{"formula": "Ba4CaCu2Fe4F28", "sg": "C2", "xc": "r2SCAN+U", "average volume per atom [A^3/atom]": 13.9}
{"formula": "Ni2GeTe", "sg": "Pmmn", "xc": "r²SCAN", "average volume per atom [A^3/atom]": 15.9}
{"formula": "TiW", "sg": "Pmm2", "xc": "PET-OMAD-S (machine-learned potential)", "average volume per atom [A^3/atom]": 15.9}
{"formula": "SrZn2Ga2", "sg": "I4/mmm", "xc": "r²SCAN", "average volume per atom [A^3/atom]": 20.2}
{"formula": "ordered RbMg0.5Cd0.5As", "sg": "P-4m2", "xc": "PET-OMAD-S (machine-learned potential)", "average volume per atom [A^3/atom]": 28.2}
{"formula": "Sr2NiZn4Ga3", "sg": "P-4m2", "xc": "r²SCAN", "average volume per atom [A^3/atom]": 19.5}
{"formula": "Ba3ZrTi2O9", "sg": "Amm2", "xc": "PET-OMAD-S (machine-learned potential)", "average volume per atom [A^3/atom]": 13.2}
{"formula": "pyrite-type PtSb2", "sg": "Pa-3", "xc": "optB86b-vdW", "average volume per atom [A^3/atom]": 23.1, "measured": "volume 22.28 Å³/atom (diffraction)"}
{"formula": "CaNb6Ga", "sg": "Cmcm", "xc": "r²SCAN", "average volume per atom [A^3/atom]": 20.5}
{"formula": "NaGaSiO4", "sg": "I-4", "xc": "HSE06", "average volume per atom [A^3/atom]": 13.7}
{"formula": "chalcopyrite AgGaS2", "case": "under uniaxial strain of -0.75% in the [001] direction", "xc": "PET-MAD-S 1.6 (machine-learned potential)", "average volume per atom [A^3/atom]": 21.5, "measured": "unstrained AgGaS2 (I-42d): volume 21.15 Å³/atom (diffraction)"}
{"formula": "ordered Hf0.8Zr0.2S1.6Te0.4", "sg": "P3m1", "xc": "rVV10", "average volume per atom [A^3/atom]": 24.4}
{"formula": "Y6GeSi2Te3", "sg": "C2/m", "xc": "r2SCAN+rVV10", "average volume per atom [A^3/atom]": 27.3}
{"formula": "YGe3", "sg": "Cmcm", "case": "under uniaxial strain of -1% in the [010] direction", "xc": "r2SCAN+D3(BJ)-ATM", "average volume per atom [A^3/atom]": 20.3}
{"formula": "Pd6AuH3", "sg": "P1", "xc": "r²SCAN", "average volume per atom [A^3/atom]": 11.8}
{"formula": "Li2CrO3", "sg": "C2/c", "xc": "r2SCAN+U", "average volume per atom [A^3/atom]": 9.9}
{"formula": "CaMg7B16", "sg": "P6/mmm", "xc": "r²SCAN", "average volume per atom [A^3/atom]": 9.9}
{"formula": "BaNb2As2", "sg": "I4/mmm", "xc": "r²SCAN", "average volume per atom [A^3/atom]": 23.6}
{"formula": "Ru3AsP", "sg": "P3m1", "case": "3/3 SL", "xc": "r²SCAN", "average volume per atom [A^3/atom]": 14.5}
{"formula": "ZrV2O", "sg": "Cmmm", "xc": "HSE06", "remark": "doubtful: it relaxed to a cell whose proportions differ from the given one's by over 8%", "average volume per atom [A^3/atom]": 13.3}
{"formula": "C6H8CaN2O8S2", "sg": "P-1", "xc": "r2SCAN+rVV10", "average volume per atom [A^3/atom]": 10.5}
{"formula": "SbSBr", "sg": "P3m1", "xc": "rev-vdW-DF2", "average volume per atom [A^3/atom]": 28.1, "measured": "SbSBr (Pnma): volume 26.18 Å³/atom (diffraction)"}
{"formula": "Rb2Bi3Sc2TiOs3O18", "sg": "P3", "xc": "HSE06", "average volume per atom [A^3/atom]": 13.3}
{"formula": "Ti2FeNi", "sg": "P4/mmm", "xc": "r²SCAN", "average volume per atom [A^3/atom]": 13.3}